Calculated properties

When Hf2CoIrSb2 in Pm is calculated with r²SCAN, the energy separation between the two highest valence bands is 0.00 eV.
We ran HSE on rhombohedral Sb$_4$Se$_3$ in R-3m and found that its calculated band gap including spin-orbit coupling is 0.10 eV.
When orthorhombic MgZrPt in Pnma is calculated with r²SCAN, the ρλ product along the least favorable axis is 22.0 ×10⁻¹⁶ Ω m².
We ran PET-MAD-S 1.6+D3(BJ) (machine-learned potential) on monoclinic Fr$_2$Rb$_2$Ag$_4$TeSe$_3$ in Cm and found that its polycrystalline shear wave velocity is 1.529 km s⁻¹ and its Θ$_D$ (elastic) is 159.6 K.
When Rh2ZnAl8 in C2/m is calculated with r²SCAN, the ρλ product along the least favorable axis is 27.4 ×10⁻¹⁶ Ω m².
We ran r2SCAN+rVV10 and r2SCAN on V2O5 in P21/c and found that its Froehlich coupling parameter of the electron polaron is 1.42, its binding energy of the electron polaron is 154 meV, its electron polaron effective mass is 1.4 m_e and its average ħω_LO is 107 meV.
We ran r²SCAN on Heusler Ru2HfSn in Fm-3m and found that its avg. Bader vol. (Ru) is 18.5 Å³, its avg. Bader vol. (Hf) is 12.4 Å³ and its avg. Bader vol. (Sn) is 16.2 Å³.
When monoclinic C$_{10}$H$_8$BrN$_3$O$_2$ in P2$_1$/m is calculated with rVV10, the volume per atom is 10.5 A^3/atom. When it is measured, the volume is 11.20 Å³/atom (250 K, diffraction).